DFT results

crystal	space group	case	theory	volume per atom [Å³/atom]	experiment
trigonal GaN2Sc	P3m1, trigonal	P = 10 GPa	DFT (LDA)	11.8	-
cubic Cl2Sr	-	(001) biaxial strain, ε = +1%	DFT (PBEsol)	27.8	unstrained Cl2Sr (Fm-3m): volume 28.30 Å³/atom (diffraction)
cubic Co4MnSc	F-43m, cubic	-	DFT (PBE)	13.0	-
tetragonal Al3Co	P4/mmm, tetragonal	-	DFT (PBE)	14.3	-
rock-salt CZr	-	-	DFT (r2SCAN)	13.1	volume 12.98 Å³/atom (298 K, diffraction)
monoclinic AlB2BiO6	C2, monoclinic	-	hybrid DFT (HSE06)	14.3	-
cubic Al	Fm-3m, cubic	-	RPBE	16.7	volume 16.60 Å³/atom (diffraction)
NiAs-type SbTi	-	-	DFT (PBE)	22.2	volume 22.91 Å³/atom (diffraction)